Simulation summary

According to r²SCAN, Mg14HfSn (Amm2) has a distance to the convex hull of 62 meV/atom, a cohesive energy of 2.10 eV per atom, a Fermi-level density of states of 0.43 per eV per atom, a bare electronic specific heat coefficient γ of 16.0 mJ/(mol K²), a density of 2.97 g cm⁻³ and a SOC-corrected formation energy of -0.001 eV per atom. According to r2SCAN, harmonic, at constant volume, Ca2MgMoO6 (P21/c) has a harmonic vibrational heat capacity at 298 K calculated with r2SCAN of 191 J/(mol K). According to a learned potential, quasi-harmonic to first order, at constant pressure, on a structure that the potential relaxed and DFT didn't, MgSc6C2O6 (Fm-3m) has a constant-pressure heat capacity at 300 K from a machine-learning potential of 290 J/(mol K). According to r²SCAN, Ba2NiCu3Si2 (P3m1) has a distance to the convex hull of 17 meV/atom, a cohesive energy of 4.05 eV per atom, a Fermi-level density of states of 0.39 per eV per atom, a bare electronic specific heat coefficient γ of 7.36 mJ/(mol K²) and a density of 5.78 g cm⁻³. According to PBEsol+DMFT, Fe3Ni3C2 (P321) ((1,1) superlattice) has a γ of 57.296 mJ/(mol K²). According to r2SCAN+rVV10, Rb3LiCu2Br8 (P-3m1) has a distance to the convex hull of 65 meV/atom, a cohesive energy of 2.96 eV per atom, a Fermi-level density of states of 0.43 per eV per atom, a bare electronic specific heat coefficient γ of 14.3 mJ/(mol K²) and a density of 3.96 g cm⁻³. At the r2SCAN+rVV10 level, CsK6O2 (P-31m) shows a distance to the convex hull of 42 meV/atom, a cohesive energy of 2.10 eV per atom, a Fermi-level density of states of 0.28 per eV per atom, a bare electronic specific heat coefficient γ of 5.94 mJ/(mol K²) and a density of 1.34 g cm⁻³. According to first-order quasi-harmonic phonons in HSE06 (with r2SCAN's k-mesh correction), coesite (silicon(IV) oxide) (SiO2) has an orientationally averaged CLTE at T = 300 K calculated with HSE06 of 0.1 10⁻⁶/K, a HSE06 mean CLTE, 300 K to 1000 K of 1.4 10⁻⁶/K, a mode-averaged Gruneisen parameter ⟨γ⟩ from HSE06 at T = 300 K of 0.010, a thermal pressure coefficient γ_V at 300 K calculated with HSE06 of 0.02 MPa/K, a HSE06-calculated bulk modulus in the Reuss approximation at T = 300 K of 107.7 GPa and a C_p(300 K) from HSE06 of 44.1 J/(mol K). When it is measured, the Grüneisen parameter is 0.41 (coesite), the bulk modulus is 103 GPa (coesite-I (monoclinic), single crystal, single-crystal XRD in diamond anvil cell) and the heat capacity is 43.51 J/(mol K) (coesite, 298 K). When SiO2 (amorphous, fused quartz fiber) is measured, the linear thermal expansion coefficient is 0.5 10⁻⁶/K. At the r²SCAN level, AgPt2Se3 (P-3m1) shows a C_V,m at 50 K of 54.6 J/(mol K), a C_V,m at 100 K of 103.8 J/(mol K), a C_V,m at 200 K of 135.0 J/(mol K), a C_V,m at 298 K of 142.8 J/(mol K), a C_V,m at 600 K of 147.6 J/(mol K) and a C_V,m at 1000 K of 148.8 J/(mol K). According to r2SCAN+rVV10, YAuSnTe3 (Cmcm) has a distance to the convex hull of 67 meV/atom, a cohesive energy of 3.93 eV per atom, a Fermi-level density of states of 0.02 per eV per atom, a bare electronic specific heat coefficient γ of 0.30 mJ/(mol K²), a density of 7.59 g cm⁻³ and a SOC-corrected formation energy of -0.735 eV per atom. According to r²SCAN, MnNi6Al (P4/mmm) has a distance to the convex hull of 11 meV/atom, a cohesive energy of 4.65 eV per atom, a Fermi-level density of states of 0.53 per eV per atom, a bare electronic specific heat coefficient γ of 10.00 mJ/(mol K²) and a density of 8.14 g cm⁻³. At the r²SCAN level, Ba5YO6 (C2/m) shows a distance to the convex hull of 33 meV/atom, a cohesive energy of 5.47 eV per atom, a Fermi-level density of states of 0.16 per eV per atom, a bare electronic specific heat coefficient γ of 4.7 mJ/(mol K²) and a density of 6.16 g cm⁻³. According to r²SCAN, Pt2Mo-type VNi2 (Immm) has a phonon contribution to the entropy (T = 50 K) of 3.3 J/(mol K), a phonon contribution to the entropy (T = 100 K) of 18.9 J/(mol K), a phonon contribution to the entropy (T = 200 K) of 53.7 J/(mol K), a phonon contribution to the entropy (T = 298 K) of 79.8 J/(mol K), a phonon contribution to the entropy (T = 600 K) of 129.6 J/(mol K) and a phonon contribution to the entropy (T = 1000 K) of 167.1 J/(mol K). At the r2SCAN+rVV10 level, Yb2CdSb2 (Cmc21) shows a distance to the convex hull of 16 meV/atom, a cohesive energy of 3.20 eV per atom, a Fermi-level density of states of 0.25 per eV per atom, a bare electronic specific heat coefficient γ of 2.95 mJ/(mol K²), a density of 8.41 g cm⁻³ and a SOC-corrected formation energy of -0.897 eV per atom. According to r²SCAN, SrCoIrSi2 (I-4m2) has a distance to the convex hull of 2 meV/atom, a cohesive energy of 5.30 eV per atom, a Fermi-level density of states of 0.27 per eV per atom, a bare electronic specific heat coefficient γ of 3.15 mJ/(mol K²), a density of 7.59 g cm⁻³ and a SOC-corrected formation energy of -0.697 eV per atom. According to r2SCAN, harmonic, at constant volume, Mg13TeS12 (C2/m) has a harmonic vibrational heat capacity at 298 K calculated with r2SCAN of 588 J/(mol K). According to r2SCAN+DMFT at 600 K with a fixed double counting, V3Te2 (I4/mmm) has a relative DMFT spectral weight of the magnetic ions at the poorer gap edge (taken as 0 for no gap or a gap set by a wide band) of 0.00 % and an electronic heat capacity coefficient by DMFT of 11.85 mJ/(mol K²). According to PBEsol+DMFT, ScIrRhSi2 (I-4m2) has a γ of 5.230 mJ/(mol K²). According to PBEsol+DMFT, Cr5Mn (Cmmm) has a γ of 34.242 mJ/(mol K²). According to r²SCAN, Sc4NiRu3 (P4/mmm) has a distance to the convex hull of 0.0 meV/atom, a cohesive energy of 5.54 eV per atom, a Fermi-level density of states of 0.43 per eV per atom, a bare electronic specific heat coefficient γ of 8.08 mJ/(mol K²) and a density of 6.98 g cm⁻³. At the r²SCAN level, Ag2Zn5Ga5 (C2/m) shows a distance to the convex hull of 105 meV/atom, a cohesive energy of 2.19 eV per atom, a Fermi-level density of states of 0.31 per eV per atom, a bare electronic specific heat coefficient γ of 8.9 mJ/(mol K²) and a density of 7.37 g cm⁻³. According to r²SCAN, antiperovskite Er3AlC has a distance to the convex hull of 0.0 meV/atom, a Fermi-level density of states of 0.09 per eV per atom, a bare electronic specific heat coefficient γ of 1.10 mJ/(mol K²) and a density of 8.08 g cm⁻³. At the r²SCAN level, Ca4Pd3Ga (Pmm2) shows a distance to the convex hull of 51 meV/atom, a cohesive energy of 3.59 eV per atom, a Fermi-level density of states of 0.32 per eV per atom, a bare electronic specific heat coefficient γ of 6.00 mJ/(mol K²) and a density of 4.70 g cm⁻³. At the r²SCAN level, Sr2CeBiO6 (P21/c) shows a distance to the convex hull of 50 meV/atom, a cohesive energy of 5.37 eV per atom, a Fermi-level density of states of 0.41 per eV per atom, a bare electronic specific heat coefficient γ of 9.7 mJ/(mol K²), a density of 6.54 g cm⁻³ and a SOC-corrected formation energy of -2.630 eV per atom.